[DFT (r2SCAN)] Zr5VAu2 (space group P-4m2): ρλ figure of merit along the worst transport axis = 40.4 ×10⁻¹⁶ Ω m²
[r²SCAN+rVV10] monoclinic TlH2F10As (space group P21/c): average volume of thallium atoms by Bader partitioning = 14.1 Å^3, average volume of arsenic atoms by Bader partitioning = 5.1 Å^3, average volume of hydrogen atoms by Bader partitioning = 0.9 Å^3, average volume of fluorine atoms by Bader partitioning = 14.4 Å^3
[DFT (PBEsol)] monoclinic TaYO4 (space group C2/m) (remark: without LO-TO splitting): highest optical phonon frequency at Γ = 842 cm⁻¹; vs lab value: TaYO4 (C2/c): highest zone-centre phonon = 825 cm⁻¹ (powder, Raman at room temperature)
[hybrid DFT (HSE06)] triclinic C12H9ClN2O (space group P-1): calculated Eg = 3.5 eV
[DFT (r2SCAN)] trigonal Al3B3P4As2 (space group P3m1): me* = 0.41 m₀
[DFT (r2SCAN)] rhombohedral PtPd6Ge2 (space group R-3m): enthalpy of formation = -0.3 eV/atom
[hybrid DFT (HSE06)] Pm-3m SrTiO3(100) on Fd-3m Ge(100) (remark: this method missed its lab check): VBO (SrTiO3 relative to Ge) = -2.98 eV, CBO (SrTiO3 relative to Ge) = -0.38 eV
[r²SCAN+rVV10] NiAl(110) on a tungsten carbide-structured TaN(10−10) substrate: W_sep = 1.75 J/m², work of adhesion (capped at twice the metal surface energy) = 1.75 J/m², equilibrium contact angle = 97 °, equilibrium interface separation deq = 1.89 Å
[DFT (r2SCAN)] orthorhombic Ni10LaSi2 (space group Immm): V/N = 12 Å³ per atom
[DFT (r2SCAN)] monoclinic Mn8NbZr3 (space group Cm): density of states at the Fermi level = 0.74 per eV per atom
[DFT (r2SCAN)] SrAl2(PO4)2F2 (space group P212121) (remark: signs depend on the cell's orientation): SHG coefficient d14 = -0.05 pm/V
[DFT (r2SCAN)] Cu3BS4 (space group I-42m) (remark: metallic, and in good metals electrons carry most of the heat): electronic thermal conductivity LσT at room temperature (Wiedemann–Franz) = 23 W/(m·K), bulk/shear modulus ratio = 2.64, vl = 5.97 km s⁻¹, shear wave velocity = 2.99 km s⁻¹, average speed of sound = 3.36 km s⁻¹, θ_Debye = 400 K, κ_min = 1.1 W/(m·K)